{"compound": "trigonal TiHfCP", "space_group": "P3m1, no. 156", "method": "DFT (PBEsol)", "Debye characteristic temperature from elastic data [K]": 387.0}
{"compound": "monoclinic HfGeSi₄N₈", "space_group": "Pm, no. 6", "method": "MACE-MPA-0 (machine-learned potential)", "Debye characteristic temperature from elastic data [K]": 544.0}
{"compound": "Sn4SbAs3", "space_group": "Pm-3m", "method": "DFT (PBEsol)", "remark": "doubtful", "Debye characteristic temperature from elastic data [K]": 252.3}
{"compound": "HfSiO4", "space_group": "I41/amd", "method": "DFT (PBEsol)", "Debye characteristic temperature from elastic data [K]": 600.7}
{"compound": "tetragonal ScTaO₄", "space_group": "I-4m2, no. 119", "method": "DFT (PBEsol)", "Debye characteristic temperature from elastic data [K]": 428.6}
{"compound": "HfZrCN", "space_group": "P3m1", "method": "DFT (PBEsol)", "Debye characteristic temperature from elastic data [K]": 565.8}
{"compound": "rhombohedral ordered AlAs₀.₅P₀.₅", "space_group": "R-3m, no. 166", "method": "DFT (PBEsol)", "Debye characteristic temperature from elastic data [K]": 457.9}
{"compound": "TiHfCO", "space_group": "P4/mmm", "method": "DFT (PBEsol)", "Debye characteristic temperature from elastic data [K]": 596.5}
{"compound": "tetragonal AlBP₂", "space_group": "P-4m2, no. 115", "method": "DFT (PBEsol)", "Debye characteristic temperature from elastic data [K]": 702.2}
{"compound": "GaSb", "system": "+2% biaxial strain in the (001) plane", "method": "DFT (PBEsol)", "Debye characteristic temperature from elastic data [K]": 253.3, "expt.": "unstrained GaSb (F-43m): Debye temperature = 265 K (bulk value)"}
{"compound": "tetragonal BaSe₃", "space_group": "P-42₁m, no. 113", "method": "DFT (PBEsol)", "Debye characteristic temperature from elastic data [K]": 221.4}
{"compound": "NaCl-type LaS", "method": "r2SCAN meta-GGA", "Debye characteristic temperature from elastic data [K]": 311.5, "expt.": "Debye temperature = 276 K (NaCl type, calorimetric, from specific heat at helium temperatures)"}
{"compound": "AlB2-type ScB₂", "system": "at 20 GPa", "method": "DFT (PBEsol)", "Debye characteristic temperature from elastic data [K]": 1217, "expt.": "ScB2 (P6/mmm) at ambient pressure: Debye temperature = 790 K (calorimetric)"}
{"compound": "alpha-Zr", "space_group": "P63/mmc", "system": "at 3 GPa", "method": "DFT (PBEsol)", "Debye characteristic temperature from elastic data [K]": 249.8, "expt.": "Zr (P63/mmc) at ambient pressure: Debye temperature = 290 K (calorimetric, low-temperature limit)"}
{"compound": "Li2AgNbS4", "space_group": "P-42m", "method": "DFT (PBE)", "Debye characteristic temperature from elastic data [K]": 194.1}
{"compound": "tetragonal RuPd", "space_group": "P4/mmm, no. 123", "method": "PET-OMAD-S (machine-learned potential)", "Debye characteristic temperature from elastic data [K]": 443.3}
{"compound": "delafossite CuAlO₂", "space_group": "R-3m, no. 166", "method": "PET-OMAD-S (machine-learned potential)", "Debye characteristic temperature from elastic data [K]": 599.0}
{"compound": "tetragonal TiAlN₂", "space_group": "P-4m2, no. 115", "method": "DFT (PBEsol)", "Debye characteristic temperature from elastic data [K]": 698.2}
{"compound": "orthorhombic Sr₂Si", "space_group": "Pnma, no. 62", "method": "DFT (PBEsol)", "Debye characteristic temperature from elastic data [K]": 238.3}
{"compound": "rutile GeO2", "space_group": "P42/mnm", "method": "DFT (PBEsol)", "Debye characteristic temperature from elastic data [K]": 727.7, "expt.": "Debye temperature = 870 K (tetragonal)"}
{"compound": "cubic K₄HBr₃", "space_group": "Pm-3m, no. 221", "method": "PET-OMAD-S (machine-learned potential)", "Debye characteristic temperature from elastic data [K]": 194.8}
{"compound": "LaRu2Si2", "space_group": "Fmmm", "method": "DFT (PBEsol)", "Debye characteristic temperature from elastic data [K]": 411.2, "expt.": "LaRu2Si2 (I4/mmm): Debye temperature = 320 K (polycrystal, calorimetric, low-temperature specific heat)"}
{"compound": "hexagonal BaAlSi", "space_group": "P-6m2, no. 187", "method": "DFT (PBEsol)", "Debye characteristic temperature from elastic data [K]": 344.6}
{"compound": "trigonal NiCuAl", "space_group": "P3m1, no. 156", "method": "DFT (PBEsol)", "Debye characteristic temperature from elastic data [K]": 427.9}
{"compound": "TiW2", "space_group": "P-3m1", "method": "DFT (PBEsol)", "Debye characteristic temperature from elastic data [K]": 326.0}
{"compound": "Ti", "space_group": "Fm-3m", "method": "r2SCAN meta-GGA", "Debye characteristic temperature from elastic data [K]": 381.2, "expt.": "Ti (P63/mmc): Debye temperature = 420 K (compiled low-temperature limit)"}
{"compound": "orthorhombic FeSe₂", "method": "DFT (PBEsol)", "Debye characteristic temperature from elastic data [K]": 486.0, "expt.": "Debye temperature = 366 K (calorimetric, near 0 K, from T^3 law)"}
{"compound": "tetragonal Cd₂BeSe₃", "space_group": "I-4m2, no. 119", "method": "DFT-LDA", "Debye characteristic temperature from elastic data [K]": 236.1}
{"compound": "hexagonal CuPt", "space_group": "P-6m2, no. 187", "method": "DFT (PBEsol)", "Debye characteristic temperature from elastic data [K]": 319.6, "expt.": "CuPt (R-3m): Debye temperature = 314 K (from the low-temperature heat capacity, on a sample with 50.44 at.% Pt)"}
{"compound": "hexagonal diamond Si", "space_group": "P6₃/mmc, no. 194", "method": "DFT (PBEsol)", "Debye characteristic temperature from elastic data [K]": 619.0, "expt.": "Si (Fd-3m): Debye temperature = 649 K (0 K, from elastic constants)"}
{"compound": "L12 NbRh₃", "method": "r2SCAN meta-GGA", "Debye characteristic temperature from elastic data [K]": 502.4}
{"compound": "tetragonal YScInN₃", "space_group": "I4mm, no. 107", "method": "DFT (PBEsol)", "Debye characteristic temperature from elastic data [K]": 592.6}